Simulation summary

Ag3Zr2F14 (P-1) | HSE06 hybrid DFT | calculated band gap 2.90 eV
Ni3Si (Pm-3m), (110) plane strained biaxially by +2%, remaining dimensions unchanged | r2SCAN meta-GGA | calculated band gap 0.00 eV [experimental value: unstrained Ni3Si (Pm-3m): band gap = 0 eV (metallic, no gap)]
Bi2BaO6 (P-31m), (11-20) slab, 11.2-Å-thick slab | HSE06 hybrid DFT | calculated band gap 2.75 eV [experimental value: bulk Bi2BaO6 (P-31m): optical gap = 2.6 eV (diffuse reflectance)]
Ga5CuSe8 (P-42m) | HSE06 hybrid DFT | calculated band gap 1.47 eV
NaAg3ZrS4 (P-43m) | rev-vdW-DF2 | calculated band gap 1.31 eV
ordered Cd0.25Zn0.5Hg0.25Se (I-4) | TASK | calculated band gap 1.62 eV
BiIrTe (P213) | r²SCAN+rVV10 | calculated band gap 0.69 eV
CeCmPo6 (Amm2) | HSE06 hybrid DFT | calculated band gap 0.00 eV
RbSeO2F (P2_1/m) | HSE06 hybrid DFT | calculated band gap 4.96 eV
Sn2Na3ClF6 (R-3c), structure relaxed at the r²SCAN level | G0W0 from PBE | calculated band gap 5.45 eV [experimental value: band gap = 3.88 eV (UV-vis-NIR diffuse reflectance)]
Ni2SnSe3 (R-3m) | r²SCAN+rVV10 | calculated band gap 0.00 eV
Ca3BN3 (P6_3/m) | HSE06 hybrid DFT | calculated band gap 2.30 eV
CrFeO3 (R-3) | GW (G0W0 from r²SCAN) | calculated band gap 1.58 eV [experimental value: CrFeO3 (alloy, R-3c): band gap = 1.67 eV (diffuse reflectance at room temperature)]
V3Ti2Si4 (P2_1/c) | r2SCAN meta-GGA | calculated band gap 0.00 eV
Zr4Co2N (Fd-3m) | r2SCAN meta-GGA | calculated band gap 0.00 eV
In5NAs4 (I4/mmm) | r²SCAN-L | calculated band gap 0.00 eV